## B20 PtAl
rev-vdW-DF2 results
lattice parameter along the a axis: 4.896 Å
experiment: a = 4.864 Å (cubic chiral B20 (FeSi type), 300 K, powder XRD)

## BaV2As2O11 in R-3m, #166
r2SCAN+D3(BJ) results
remark: doubtful
ε_∞ (isotropic average): 6.104
polarization-averaged long-wavelength refractive index: 2.471